First-principles data

- La2Pd2Cu [C2/m, #12]: r2SCAN energy above the ground-state hull 38 meV/atom, cohesive energy 4.64 eV/atom, Fermi-level density of states 0.60 per eV per atom, unenhanced Sommerfeld coefficient γ 7.10 mJ/(mol K²), volumetric mass density 7.89 g/cm^3
- ordered Sc0.5In0.25Al0.25N [P2/m, #10]: r2SCAN lowest q = 0 optical phonon frequency ν_opt (minus sign if imaginary) 143.2 cm^-1, coefficient of linear expansion at room temperature averaged over the three principal axes 9.816 ppm/°C, Grüneisen constant γ at room temperature 2.210, constant-pressure heat capacity (Cp) at room temperature 38.98 J/(mol K), standard entropy at 298.15 K 34.56 J/(mol K)
- CoGaAl [Cmcm, #63]: PET-MAD, harmonic, on a structure that the potential relaxed and DFT didn't ω_upper/ω_lower of the lowest phonon gap (MLIP, 1 if none) 1, zero-point energy from a machine-learned potential 44.2 meV/atom, S_vib (298 K, MLIP) 78.0 J/(mol K)
- hexagonal VB2, +1.5% strain applied along the [0001] axis: PBEsol+DMFT Sommerfeld coefficient 3.753 mJ/(mol K²); vs observed: VB2 (P6/mmm): Sommerfeld coefficient 3.99 mJ/(mol K²) (from the heat capacity, on a strongly textured, nearly single-crystalline sample)
- TaS3 [P2_1/m, #11]: r2SCAN+rVV10, harmonic edge wavenumber ratio ν_high/ν_low for the first gap in the r2SCAN lattice vibration spectrum (1 in the absence of a gap) 1, zero-point energy EZP from r2SCAN phonons 44.8 meV/atom, S_vib(298 K, r2SCAN) 103.6 J/(mol K)
- K3CeF8 [Pm-3m]: r2SCAN energy above the ground-state hull 58 meV/atom, cohesive energy 4.32 eV/atom, Fermi-level density of states 0.81 per eV per atom, unenhanced Sommerfeld coefficient γ 22.8 mJ/(mol K²), volumetric mass density 3.24 g/cm^3
- CuAlSn2O6 [C2/m]: PET-MAD, harmonic, on a structure that the potential relaxed and DFT didn't ω_upper/ω_lower of the lowest phonon gap (MLIP, 1 if none) 1, zero-point energy from a machine-learned potential 72.5 meV/atom, S_vib (298 K, MLIP) 177 J/(mol K)
- LiBF4 [P3_121, #152]: r2SCAN isochoric heat capacity CV at T = 50 K 31.8 J/(mol K), isochoric heat capacity CV at T = 100 K 49.2 J/(mol K), isochoric heat capacity CV at T = 200 K 79.8 J/(mol K), isochoric heat capacity CV at T = 298 K 101.4 J/(mol K), isochoric heat capacity CV at T = 600 K 130.8 J/(mol K), isochoric heat capacity CV at T = 1000 K 142.2 J/(mol K)
- olivine-type Mn2SiS4 [Pnma]: r2SCAN phonon entropy at 50 K 16.1 J/(mol K), phonon entropy at 100 K 57.4 J/(mol K), phonon entropy at 200 K 135.1 J/(mol K), phonon entropy at 298 K 193.2 J/(mol K), phonon entropy at 600 K 306.6 J/(mol K), phonon entropy at 1000 K 394.1 J/(mol K)
- Y6InAs2Se3 [C2/m, #12]: r2SCAN+rVV10 energy above the ground-state hull 45 meV/atom, cohesive energy 5.32 eV/atom, Fermi-level density of states 0.28 per eV per atom, unenhanced Sommerfeld coefficient γ 7.9 mJ/(mol K²), volumetric mass density 5.73 g/cm^3
- Sc6SnSb2Se3 [C2/m, #12]: r2SCAN energy above the ground-state hull 46 meV/atom, cohesive energy 4.73 eV/atom, Fermi-level density of states 0.36 per eV per atom, unenhanced Sommerfeld coefficient γ 10.3 mJ/(mol K²), volumetric mass density 5.24 g/cm^3, formation energy E_f calculated with spin–orbit coupling (SOC) -1.384 eV/atom
- NbNi2 [I4/mmm, #139]: PBEsol+DMFT Sommerfeld coefficient 4.608 mJ/(mol K²)